First-principles data

r2SCAN+rVV10 gives hexagonal CdSe(10-10) covered by BiI3(01-12) a work of interfacial separation of 0.25 J/m², a minimum distance across the interface d_min of 2.86 Å and an interface dipole Δ of 0.05 eV.
r2SCAN+rVV10 gives triclinic C28H22CuN8O6 in No. 2 a Cu 3d orbital occupancy per atom of 9.3, a normalized first moment of the occupied Cu 3d projected density of states about the VBM of -2.33 eV, a C 2p orbital occupancy per atom of 2.7, a normalized first moment of the occupied C 2p projected density of states about the VBM of -5.19 eV, an O 2p orbital occupancy per atom of 4.8 and a normalized first moment of the occupied O 2p projected density of states about the VBM of -3.84 eV.
DFT (r2SCAN) gives SiSb4Te7 in P-3m1 (+1.2% biaxial strain in the (0001) plane) a computed E_g of 0.24 eV.
DFT (r2SCAN) predicts that InGaAl4As6 in P3m1 has an average electron effective mass of 0.12 m_e.
DFT (r2SCAN) predicts that rhombohedral Li3MoO3F3 in No. 146 (at 4.5 GPa) (remark: without LO-TO splitting) has a maximum zone-center phonon frequency (no LO-TO splitting) of 953 cm-1.
r2SCAN+U predicts that rhombohedral lithium strontium vanadium chloride (Li2SrVCl6) in No. 146 has a minimum lithium–chlorine bond distance d_min of 2.45 Å, a minimum vanadium–chlorine bond distance d_min of 2.50 Å and a minimum strontium–chlorine bond distance d_min of 2.84 Å.
DFT (r2SCAN) predicts that the (010) surface plane of orthorhombic lanthanum zirconium oxide (La2Zr2O7) in No. 36 (terminated by LaO over O) has an energy of filled surface states above the top of the valence band of 0.26 eV and a half the trace of the surface stress tensor (tensile positive) of 0.4 N/m.
DFT (r2SCAN) gives Nb2Mn3Fe in P63/mmc a D(E_F) of 0.75 per eV per atom.
r2SCAN+D3(BJ) gives trigonal Ga2Al2Se3S in No. 156 (at 4 GPa) a cell volume per atom of 21.7 Å3/atom.
r2SCAN+rVV10 gives RhPCl2 in P3m1 a second-order elastic constant C11 of 122 GPa, a second-order elastic constant C12 of 42.5 GPa, a second-order elastic constant C13 of 13.2 GPa, a second-order elastic constant C33 of 48.2 GPa, a second-order elastic constant C44 of 7.5 GPa and a second-order elastic constant C14 of -3.4 GPa.
DFT (r2SCAN) predicts that orthorhombic copper manganese tin selenide (CuMnSn2Se5) in No. 36 has a minimum copper–selenium bond distance d_min of 2.36 Å, a minimum manganese–selenium bond distance d_min of 2.51 Å and a minimum tin–selenium bond distance d_min of 2.70 Å.
DFT (r2SCAN) predicts that monoclinic calcium gold silicide (Ca3Au7Si2) in No. 10 has an interband part of Im ε(ω) at a photon energy of 0.5 eV of 38, an interband part of Im ε(ω) at a photon energy of 0.75 eV of 25, an interband part of Im ε(ω) at a photon energy of 1 eV of 22, an interband part of Im ε(ω) at a photon energy of 1.25 eV of 20, an interband part of Im ε(ω) at a photon energy of 1.5 eV of 20 and an interband part of Im ε(ω) at a photon energy of 2 eV of 17.
DD-RSH-CAM gives interstitial Ru in wurtzite AlN in P63mc a zero-phonon energy for hole capture at a centre of charge +1 of 4.00 eV and an average phonon energy for hole capture in charge state +1 of 80 meV.
DFT (r2SCAN) predicts that orthorhombic Zr6MoCo5 intermetallic in No. 65 has a Zr 4d orbital occupancy per atom of 3.1, a DOS-weighted average of E − E_F over occupied Zr 4d states of -2.19 eV, a Mo 4d orbital occupancy per atom of 5.6, a DOS-weighted average of E − E_F over occupied Mo 4d states of -1.56 eV, a Co 3d orbital occupancy per atom of 7.8 and a DOS-weighted average of E − E_F over occupied Co 3d states of -2.25 eV.
DFT (r2SCAN) predicts that the (0001) surface plane of hexagonal lithium magnesium ruthenium hydride (LiMg4Ru2H13) in No. 194 (terminated by MgH3 over Ru) has a computed surface band gap of 3.51 eV.
DFT (r2SCAN) predicts that orthorhombic Cu2ZnSnSe2S2 in No. 42 has a magnitude of e²qQ/h at the Zn site of 2.85 MHz, a highest NQR transition frequency for Zn of 0.810 MHz, a V_zz(Sn) of -2.66 ×10²¹ V/m², a η of the EFG at Sn of 0.08, a V_zz(Se) of 26.7 ×10²¹ V/m² and a η of the EFG at Se of 0.54.
r2SCAN+rVV10 gives monoclinic AuC3NH5Cl in No. 11 a B/G ratio of 2.72, a v_l of 2.30 km/s, a transverse sound velocity of 1.14 km/s, a v_m of 1.28 km/s, a θ_D of 168 K and a glass limit of κ_lat of 0.49 W/(m·K).
DFT (r2SCAN) predicts that triclinic SrSi7P10 in No. 1 has a Kurtz–Perry effective second-harmonic generation coefficient d_KP of 85.4 pm/V, a maximum second-order NLO coefficient d for co-polarized fundamental and SH waves of 160 pm/V and a Miller coefficient of 0.111 pm/V.
B3LYP gives monoclinic thallium mercury selenide (Tl2Hg3Se4) in No. 15 (remark: it relaxed far from the starting structure) a cell volume per atom of 36.9 Å3/atom. In experiments on it, the volume is 27.26 Å³/atom (293 K, diffraction).
HSE06 + spin-orbit coupling gives electrons in K4OBr2 in I4/mmm a Seebeck coefficient α for a doping density of 1e+18/cm³ at 300 K of -381 uV/K, a Seebeck coefficient α for a doping density of 1e+19/cm³ at 300 K of -193 uV/K and a Seebeck coefficient α for a doping density of 1e+20/cm³ at 300 K of -59 uV/K.
DFT (r2SCAN) predicts that tetragonal Sc3ZrPd2 intermetallic in No. 123 has a bulk modulus B of 95 GPa.
r2SCAN+rVV10 gives triclinic C17H15BrO in No. 2 a mean atoms-in-molecules (AIM) charge on C of 0.03 e, a mean atoms-in-molecules (AIM) charge on H of 0.05 e, a mean atoms-in-molecules (AIM) charge on O of -1.19 e and a mean atoms-in-molecules (AIM) charge on Br of -0.11 e.
DFT (r2SCAN) predicts that trigonal ScPt2ZnGa2 intermetallic in No. 164 has a real relative permittivity (n² − k²) at 633 nm of -3.9 and an Im(ε) at 633 nm of 13.
r2SCAN with HSE06 band edges predicts that Li_{Mg} in rhombohedral BaMg(CO3)2 in No. 148 (remark: further charges may be stable) has a (0/1−) charge transition level above the VBM of 1.44 eV and a (0/1−) charge transition level below the CBM of 4.82 eV.
HSE06+D3 gives monoclinic osmium oxide (OsO4) in No. 15 an a-axis lattice constant of 9.321 Å, a cell length b of 4.482 Å, a c of 8.576 Å and an interaxial angle β of 116.65 deg.
the RPA on formation and cohesion (on r2SCAN's orbitals) predicts that monoclinic palladium telluride (Pd5Te) in No. 12 has an atomisation energy per atom within the random phase approximation (RPA) of 3.57 eV/atom and a formation energy from exact exchange plus RPA correlation (EXX+RPA) of -0.22 eV/atom.
r2SCAN+rVV10 predicts that monoclinic C13H9CoNO5 in No. 15 has a magnitude of e²qQ/h at the Co site of 103 MHz and a highest NQR transition frequency for Co of 21.6 MHz.
r2SCAN+rVV10 gives a-Zn28.5In6.1Ge5.7Si3.5O56.1 (remark: a learned potential made the glass; this method failed its lab check; its conductivities tend to be low) an Allen–Feldman κ at 600 K of 0.800 W/(m·K).
r2SCAN+rVV10 predicts that tetragonal CuZnMnSnSe4 in No. 82 (T/K = 300) has a lattice thermal conductivity κ_L of an individual 100 nm crystallite along the a axis of 1.1 W/(m·K), a b-axis κ_ph within one 100 nm crystallite of 1.1 W/(m·K) and a κ_L along c in a single 100 nm grain of 0.72 W/(m·K).
DFT (PBEsol) gives CoTi2Si2 in C2/m a computed E_g of 0.00 eV.
r2SCAN+rVV10 gives SiO2(110) [I-42d] covered by Lu(10-10) a minimum distance across the interface d_min of 2.14 Å.
DFT (r2SCAN) gives AgCu2PS4 in Pmn21 a linear thermal expansion coefficient α_a at 300 K of 20.0 ppm/°C, an α_b (300 K) of 9.0 ppm/°C and a linear thermal expansion coefficient along the c axis at 300 K of 9.1 ppm/°C.